Calculated properties

We ran r²SCAN on Pd2SnGe (Pmn2_1, orthorhombic) and found that its volume is 17.8 Å³ per atom.
We ran GGA-PBEsol on Ba2Zn2AsSbF2 (P4mm, tetragonal) and found that its volume is 22.0 Å³ per atom.
When Ca2SiTe4 (Cmmm, orthorhombic) is calculated with GGA-PBEsol, the volume is 33.0 Å³ per atom.
We ran GGA-PBEsol on HfTi2GeO8 (Cmmm, orthorhombic) and found that its volume is 10.6 Å³ per atom.
When MnSnSe4 (P2/m) is calculated with r2SCAN+rVV10, the volume is 24.1 Å³ per atom.
When Sc3CoCu2Al3 (P-62m, hexagonal) is calculated with r²SCAN, the volume is 16.2 Å³ per atom.
We ran rev-vdW-DF2 on Sn2CdO3 (P2_1/m, monoclinic) (remark: doubtful: two programs disagree under rev-vdW-DF2) and found that its volume is 17.8 Å³ per atom.
We ran GGA-PBEsol on scandium(III) telluride (I4_1md, tetragonal) and found that its volume is 38.3 Å³ per atom. Experimentally, Sc2Te3 (Fddd) has a volume of 29.41 Å³/atom (298 K, diffraction).
We ran r2SCAN+D3(BJ) on Sr3Ca3GeO8 (C2/m, monoclinic) (+1.5% (001) biaxial strain) and found that its volume is 15.5 Å³ per atom.
When MgCl2·10H2O (C2/m, monoclinic) is calculated with r2SCAN+rVV10, the volume is 8.3 Å³ per atom.
We ran GGA-PBEsol on HfW3C4 (C2/m, monoclinic) and found that its volume is 10.7 Å³ per atom.
When C8H16N4S2 (C2/c, monoclinic) is calculated with r2SCAN+rVV10, the volume is 9.0 Å³ per atom.
We ran SG4 on Pb4CdS4Te (I4/m) and found that its volume is 25.9 Å³ per atom.
We ran r²SCAN on Ba2HfTiO6 (P4mm, tetragonal) and found that its volume is 13.8 Å³ per atom.
We ran rVV10 on C6H5NO2 (P-1, triclinic) (under 1 GPa pressure) (remark: doubtful: two programs disagree under rVV10) and found that its volume is 8.8 Å³ per atom. Measurements on C6H5NO2 (P-1) at ambient pressure find a volume of 9.91 Å³/atom (295 K, diffraction).
We ran MACE-MPA-0 (machine-learned potential) on V2Ni3 (Cmcm, orthorhombic) and found that its volume is 11.8 Å³ per atom.